Computed values

SmSF (P4/nmm, #129), at 600 K
functional: DFT-r2SCAN
lattice heat conductivity: 2.7 W m-1 K-1
isotopically pure κ_ph: 2.7 W m-1 K-1
κ_lat (grain size 100 nm): 2.2 W m-1 K-1
phonon thermal diffusivity: 1.1 mm²/s
isochoric heat capacity per unit volume: 2.35 MJ/(m³ K)
heat-capacity-weighted anharmonic linewidth-to-frequency ratio in percent: 4.8

KEuPSe4 (P21/m, #11)
functional: BEEF-vdW
magnetization M: 1.0 μ_B/atom

CsNaS (P4/nmm, #129), holes
functional: r²SCAN + SOC
Seebeck coefficient (1e+18 cm⁻³ doping, 600 K): 754 μV K⁻¹
Seebeck coefficient (1e+19 cm⁻³ doping, 600 K): 556 μV K⁻¹
Seebeck coefficient (1e+20 cm⁻³ doping, 600 K): 364 μV K⁻¹
Seebeck coefficient (1e+21 cm⁻³ doping, 600 K): 199 μV K⁻¹

SrLaAgS2Se (Cmcm, #63)
functional: MACE-MPA-0 (machine-learned potential)
V/N: 27 Å³/atom

Sr3CaRhO6 (R-3c, #167)
functional: DFT-r2SCAN
size of the O NMR quadrupolar coupling C_Q: 5.79 MHz
highest NQR transition frequency for O: 1.73 MHz

Li3Au5 (Cmmm), slab: large
functional: DFT-r2SCAN
H adsorption energy (r2SCAN): -0.11 eV
S adsorption energy (r2SCAN): -1.06 eV

Ru5Cu3 (Amm2)
functional: DFT-PBEsol
remark: without LO-TO splitting
highest phonon wavenumber at q = 0 (without LO–TO splitting): 255 cm^-1

Y2MoO5 (Pnma, #62)
functional: r²SCAN+U shifted to the HSE06 gap
RI (long-wavelength limit): 2.24
ε_inf: 5.04
index of refraction at 589 nm: 2.31
static electronic birefringence: 0.049
Δn at 589 nm: 0.058
direct-transition absorption onset at α = 1 × 10⁴ cm⁻¹: 3.17 eV

Ac (Fm-3m, #225)
functional: DFT-r2SCAN
phonon free energy at 50 K: 4 meV per atom
phonon free energy at 100 K: -11 meV per atom
phonon free energy at 200 K: -59 meV per atom
phonon free energy at 298 K: -119 meV per atom
phonon free energy at 600 K: -349 meV per atom
phonon free energy at 1000 K: -713 meV per atom

ScTi2TaN4 (P2/m, #10)
functional: DFT-r2SCAN
density of states at the Fermi level: 0.38 per eV per atom

Rb2AgCoCl6(10-10) surface (P-3m1, #164), 17.8 Å film
functional: N12-SX
calculated minimum direct band gap: 2.765 eV

PrTa3O9(1 0 -2) surface (P21/m, #11)
functional: DFT-r2SCAN
surface energy σ: 0.9 J/m^2

CdB2TiO6 (R-3, #148)
functional: DFT-r2SCAN
CBM effective mass: 2.35 m₀

ordered SnTe0.75S0.25 (R-3m, #166)
functional: DFT-HSE06
calculated bandgap energy: 0.0 eV

Cd2As3I (C2/c)
functional: r²SCAN + SOC
remark: The undoped crystal's own electrons and holes change the coefficient by 10 μV/K or more up to 10¹⁸ per cm³ at 900 K, and the second set's often at heavier doping and lower temperature too. Those values hang on the gap, and on giving electrons and holes the same relaxation time. r2SCAN usually makes a gap too narrow. HSE06 gives these bands a gap of 1.44 eV
undoped conductivity σ divided by scattering time τ at 600 K: 0.00013 ×10¹⁸ per Ω m s
undoped conductivity σ divided by scattering time τ at 900 K: 0.010 ×10¹⁸ per Ω m s

MnCo3Ga12 (Amm2, #38)
functional: DFT-r2SCAN
maximum local magnetic moment: 1.35 μ_B
volume magnetization μ_0M: 0.09 T
magnitude of the spin polarisation of the Fermi-level density of states: 44 %
magnetic energy difference ΔE = E_other − E_FM (lowest-energy other order): 27 meV per magnetic atom

Pt (111) in contact with B-terminated ReB2 (0001)
functional: r²SCAN+rVV10
interfacial cleavage energy: 3.66 J/m^2
work of adhesion (capped at twice the metal surface energy): 3.66 J/m^2
interfacial distance: 1.22 Å

BaSi6N8 (Imm2, #44), vacancy on the Ba sublattice, in the growth that favours it most
functional: r²SCAN with HSE06 band edges
formation energy (E_F = E_g/2): 3.94 eV

antifluorite K2S (110)/orthorhombic Rb2PtS2 (001) stack
functional: r²SCAN+rVV10
work of separation (WoS): 0.460 J/m^2
shortest nearest-neighbour distance across the interface: 3.09 Å
dipole potential step across the interface: 0.802 eV

Tl2Fe(SO4)2·6H2O (P21/c, #14)
functional: r²SCAN+U
elastic stiffness constant C11: 37.7 GPa
elastic stiffness constant C12: 22.9 GPa
elastic stiffness constant C13: 22.7 GPa
elastic stiffness constant C22: 46.1 GPa
elastic stiffness constant C23: 17.3 GPa
elastic stiffness constant C33: 41.0 GPa

C15H26O3S (P1)
functional: r²SCAN+rVV10
elastic stiffness constant C44: 9.6 GPa
elastic stiffness constant C55: 5.4 GPa
elastic stiffness constant C66: 7.9 GPa
elastic stiffness constant C14: -1.2 GPa
elastic stiffness constant C15: -0.3 GPa
elastic stiffness constant C16: 2.7 GPa

MgTi2Rh3 (P4/mmm, #123)
functional: DFT-r2SCAN
average Bader volume of Mg: 5.4 Å³
average Bader volume of Ti: 9.2 Å³
average Bader volume of Rh: 21.7 Å³

Ag7Au2In2 (C2/m, #12)
functional: DFT-r2SCAN
free-carrier plasma frequency: 6.45 eV
Fermi-surface rms average of v_F: 10.2 ×10⁵ m/s
ρλ: 12.7 ×10⁻¹⁶ Ω m²
lowest Drude plasma frequency: 6.32 eV
ħω_p (max): 6.60 eV
ρλ along the most favorable axis: 12.3 ×10⁻¹⁶ Ω m²

ordered In0.5Ga0.5As0.5Sb0.5 (P4mm, #99), Se replacing As, 1 in 8
functional: DFT-r2SCAN
electronic density of states near the Fermi level (within about 0.4 eV): 0.341 states/eV per atom

rhombohedral MgTiO3 (0001) with a face-centered cubic Au (111) overlayer
functional: r²SCAN+rVV10 with HSE06 band edges
remark: this method failed a lab check: a barrier's change between two metals on one substrate
n-type Schottky barrier height: 2.75 eV
p-type Schottky barrier height: 2.52 eV

EuGe2-type SrGe2(02-21) surface
functional: r²SCAN+rVV10
surface energy σ: 0.8 J/m^2

Y6Au5Sn (Cmmm, #65)
functional: DFT-r2SCAN
free-carrier plasma frequency: 3.52 eV
Fermi-surface rms average of v_F: 4.69 ×10⁵ m/s
ρλ: 20.1 ×10⁻¹⁶ Ω m²
lowest Drude plasma frequency: 3.09 eV
ħω_p (max): 3.89 eV
ρλ along the most favorable axis: 16.5 ×10⁻¹⁶ Ω m²

Cd5ZnS4Se2 (P3m1, #156)
functional: PET-OMAD-S+D3(BJ) (machine-learned potential)
minimum optical phonon frequency ω_min at the Γ point (imaginary modes negative): 21.93 cm^-1
direction-averaged lattice contribution to the thermal conductivity at room temperature: 3.164 W m-1 K-1
lattice thermal conductivity perpendicular to the c axis at room temperature: 3.389 W m-1 K-1
lattice thermal conductivity parallel to c (300 K): 2.713 W m-1 K-1
lattice thermal conductivity (κ_xx + κ_yy + κ_zz)/3 at room temperature with one isotope per element: 3.231 W m-1 K-1

SrHg4Cd (P-6), (21-30) surface
functional: DFT-r2SCAN
surface energy σ: 0.5 J/m^2

Ca2Rh5AgSi2 (P4/mbm, #127)
functional: DFT-r2SCAN
V/N: 16 Å³/atom

ZrPt (P63/mmc)
functional: DFT-r2SCAN
V/N: 21 Å³/atom
lab value: ZrPt (Pm-3m): volume = 18.13 Å³/atom (diffraction)

pyrochlore Gd2Sn2O7, neutral vacancy on the O sublattice, site 48f at 0.41 0.12 0.12, O-rich
functional: DFT-r2SCAN
unrelaxed E_form: 5.24 eV
change in total magnetic moment: 0.0 μ_B